First-principles data

HSE06 gives AsGa$_{4}$Sb$_{3}$ in Pmm2, orthorhombic a volume per atom of 27.3 Å3/atom.
PBEsol gives silica (SiO$_{2}$) in Fd$\bar{3}$m, cubic ([111] axis strained uniaxially by +1.5%) a volume per atom of 17.3 Å3/atom. In the lab, unstrained SiO2 (Fd-3m) shows a volume of 15.04 Å³/atom (diffraction).